TiNbCo2 (#123); DFT-r2SCAN; volume: 14.0 Å³/atom
CrP (#187); DFT-r2SCAN; volume: 12.1 Å³/atom [experimental value: CrP (Pnma): volume = 12.47 Å³/atom (diffraction)]
V2O3(SO4)2 (#15); r²SCAN+rVV10; volume: 11.9 Å³/atom [experimental value: V2O3(SO4)2 (P21/c): volume = 13.47 Å³/atom (diffraction)]
LaZnGa (#129); DFT-PBEsol; volume: 22.7 Å³/atom